Experimental results

- YB6 (CaB6 type, Pm-3m, Z = 1, polycrystal, prepared by borothermal method): cell volume (experimental) 69.02 Å³, or 9.86 Å³ per atom
- CsClO4 (F-43m, 24 atoms per cell, diffraction): cell volume (experimental) 504.4 Å³, or 21.01 Å³ per atom
- Cu5Se2Cl2O8 (P21/c, Z = 2, diffraction): cell volume (experimental) 458.6 Å³, or 13.49 Å³ per atom
- Cs2NaSmBr6 (cubic elpasolite (K2NaAlF6 type), Fm-3m, Z = 4): cell volume (experimental) 1479 Å³, or 36.97 Å³ per atom
- N2O5 (P63/mmc, 14 atoms per cell, diffraction): cell volume (experimental) 166.5 Å³, or 11.89 Å³ per atom
- WS2 (P63/mmc, Z = 2, diffraction): cell volume (experimental) 106.1 Å³, or 17.68 Å³ per atom
- Th3P4 (Th3P4 type (cI28), I-43d, 28 atoms per cell): cell volume (experimental) 639.8 Å³, or 22.85 Å³ per atom
- Ca4Al6SO16 (I23, 54 atoms per cell, diffraction): cell volume (experimental) 776.2 Å³, or 14.37 Å³ per atom
- Ca6FeN5 (P63/mcm, Z = 2): cell volume (experimental) 415.4 Å³, or 17.31 Å³ per atom
- Yb2CdSb2 (Cmc21, 20 atoms per cell, 120 K, diffraction): cell volume (experimental) 577.4 Å³, or 28.87 Å³ per atom
- CsYHgSe3 (Cmcm, 24 atoms per cell, 153 K, diffraction): cell volume (experimental) 735.5 Å³, or 30.65 Å³ per atom
- C11H16S2 (P-1, Z = 2, 293 K, diffraction): cell volume (experimental) 544.5 Å³, or 9.39 Å³ per atom
- Mg2Zn11 (Pm-3, 39 atoms per cell, diffraction): cell volume (experimental) 625.5 Å³, or 16.04 Å³ per atom
- LuCuSn (CaIn2 type, P63/mmc, 6 atoms per cell): cell volume (experimental) 122 Å³, or 20.34 Å³ per atom
- K3PS4 (Pnma, Z = 4, diffraction): cell volume (experimental) 861.7 Å³, or 26.93 Å³ per atom
- Sn2Rh (I4/mcm, Z = 4, diffraction): cell volume (experimental) 231 Å³, or 19.25 Å³ per atom
- BaSiF6 (R-3m, hexagonal axes, 24 atoms per cell): cell volume (experimental) 313.4 Å³, or 13.06 Å³ per atom
- UN2 (CaF2 type, Fm-3m, 12 atoms per cell): cell volume (experimental) 149 Å³, or 12.41 Å³ per atom
- Xe (fcc (Cu type), Fm-3m, 4 atoms per cell, solid below -111.76 C): cell volume (experimental) 256 Å³, or 64.01 Å³ per atom
- SbNCa3 (cubic antiperovskite, Pm-3m, 5 atoms per cell): cell volume (experimental) 114.4 Å³, or 22.87 Å³ per atom
- Sr2Mn3As2O2 (I4/mmm, Z = 2, 4 K, neutron powder diffraction): cell volume (experimental) 319.8 Å³, or 17.77 Å³ per atom
- PH13C6O3 (P21/m, 46 atoms per cell, 203 K, diffraction): cell volume (experimental) 403.4 Å³, or 8.77 Å³ per atom
- PbO (PbO type, P4/nmm, 4 atoms per cell): cell volume (experimental) 78.8 Å³, or 19.70 Å³ per atom
- Hf2Cu (MoSi2 type, I4/mmm, Z = 2): cell volume (experimental) 111.9 Å³, or 18.65 Å³ per atom
- RbEr2Cu3S5 (Cmcm, Z = 4, 153 K, X-ray diffraction): cell volume (experimental) 892.5 Å³, or 20.28 Å³ per atom
- LaZnPb (P63/mmc, Z = 4, Guinier powder X-ray diffraction): cell volume (experimental) 320.1 Å³, or 26.68 Å³ per atom
- AlP (F-43m, 8 atoms per cell, synthesised from stoichiometric elements, X-ray diffraction): cell volume (experimental) 163 Å³, or 20.38 Å³ per atom
- Ba10(PO4)6S (apatite, P-3, Z = 1): cell volume (experimental) 697.1 Å³, or 17.00 Å³ per atom
- SiO2 (P3221, 9 atoms per cell, diffraction): cell volume (experimental) 112.7 Å³, or 12.53 Å³ per atom
- Li2Cu5Si4O14 (P-1, 25 atoms per cell, diffraction): cell volume (experimental) 270.4 Å³, or 10.82 Å³ per atom
- PrV2IO9 (Pbcm, Z = 4, 100 K, diffraction): cell volume (experimental) 731.6 Å³, or 14.07 Å³ per atom
- LaFe2Si2 (I4/mmm, 10 atoms per cell, X-ray diffraction): cell volume (experimental) 165.7 Å³, or 16.57 Å³ per atom